Calculated properties

Task: estimate the r2SCAN result for NpIrAl4Si2 (space group P4/mmm).
Answer: volume 17.6 Å³/atom

Task: estimate the TPSS result for K5H4Br (space group R-3m).
Answer: volume 26.1 Å³/atom

Measurements on CsAg5Te3 (P42/mnm) find a volume of 27.51 Å³/atom (diffraction).
Q: What does PBEsol give for CsAg5Te3 (space group P42/mnm)?
A: The volume is 26.2 Å³/atom.

Q: What does r2SCAN+rVV10 give for La4Bi2N2Se (space group C2/m)?
A: The volume is 29.5 Å³/atom.

Task: estimate the r2SCAN+U result for Gd2Ni2O5 (space group Cc).
Answer: volume 12.9 Å³/atom

Q: What does HSE06+D3(BJ) give for In2Sb2Te3Se3 (space group Pm)?
A: The volume is 27.5 Å³/atom.

Q: What does PBEsol give for Fr3CuAg2Bi2 (space group P-1) (P-1 order with 33% unlike pairs)?
A: The volume is 37.5 Å³/atom.

Q: What does r2SCAN give for Sc4SnPTe2 (space group P2/m)?
A: The volume is 23.9 Å³/atom.

Task: estimate the r2SCAN result for Mg3MoN4 (space group P-1).
Answer: volume 10.3 Å³/atom

Task: estimate the r2SCAN result for Pd3B2 (space group P63/mmc).
Answer: volume 11.9 Å³/atom

Q: What does r2SCAN give for LiScSn2O6 (space group R3) ([0001] axis strained uniaxially by -1.2%)?
A: The volume is 11.4 Å³/atom.

Q: What does r2SCAN give for Y2Cu4GaAl3 (space group P-4m2)?
A: The volume is 17.0 Å³/atom.

Task: estimate the HSE06 result for YGaN2 (space group R3m).
Answer: volume 14.6 Å³/atom

Task: estimate the PET-OMat-S (machine-learned potential) result for Pd5CuSn4 (space group P4/mmm).
Answer: volume 17.9 Å³/atom

Q: What does r2SCAN give for ZrReSi2 (space group Pbam)?
A: The volume is 15.7 Å³/atom.

Q: What does r2SCAN give for PaCmO4 (space group R-3m)?
A: The volume is 13.6 Å³/atom.

In experiments on LuVO4 (I41/amd), the volume is 12.80 Å³/atom (298 K, diffraction).
Task: estimate the r2SCAN result for LuVO4 (space group Cmcm).
Answer: volume 14.3 Å³/atom

Task: estimate the r2SCAN result for Cu13MnSn3S16 (space group P-43n).
Answer: volume 18.6 Å³/atom

Task: estimate the PET-OMat-S (machine-learned potential) result for TiSiC2 (space group P3m1).
Answer: volume 11.9 Å³/atom

As measured, MgS (Fm-3m) has a volume of 17.61 Å³/atom (diffraction).
Q: What does r2SCAN give for MgS (space group P42/mnm)?
A: The volume is 23.5 Å³/atom.

Task: estimate the r2SCAN+rVV10 result for Rb2SiTeSeS (space group C2/m).
Answer: volume 34.9 Å³/atom

Task: estimate the r2SCAN+U result for Rb3V2Cl2F5 (space group I4/mmm).
Answer: volume 18.7 Å³/atom

Task: estimate the r2SCAN+rVV10 result for GaAl3Sb2As2 (space group C2).
Answer: volume 25.7 Å³/atom

Q: What does r2SCAN give for Ca3Pd4 (space group R-3)?
A: The volume is 20.6 Å³/atom.

Task: estimate the PBEsol result for Ba2Ir3Pt (space group Cm).
Answer: volume 20.0 Å³/atom

Task: estimate the CAM-B3LYP result for Hg2Zn4S5Se (space group R3m) (biaxial ε∥ = +1%, (0001) plane).
Answer: volume 22.8 Å³/atom

Experimentally, PdPb2 (I4/mcm) has a volume of 22.95 Å³/atom (diffraction).
Task: estimate the PET-MAD-S 1.6 (machine-learned potential) result for PdPb2 (space group I4/mcm).
Answer: volume 23.6 Å³/atom

Task: estimate the PBEsol result for Ga2GeN (space group P63/mmc) (at 3 GPa).
Answer: volume 13.5 Å³/atom

Q: What does HSE06 give for YMoN3 (space group Ama2)?
A: The volume is 14.5 Å³/atom.

Q: What does HSE06 give for TiMo2 (space group Fd-3m)?
A: The volume is 16.5 Å³/atom.

Task: estimate the PBEsol result for Sn7Ge5 (space group Cm).
Answer: volume 23.2 Å³/atom

Q: What does r2SCAN+rVV10 give for Ta2GeC (space group R3m)?
A: The volume is 14.0 Å³/atom.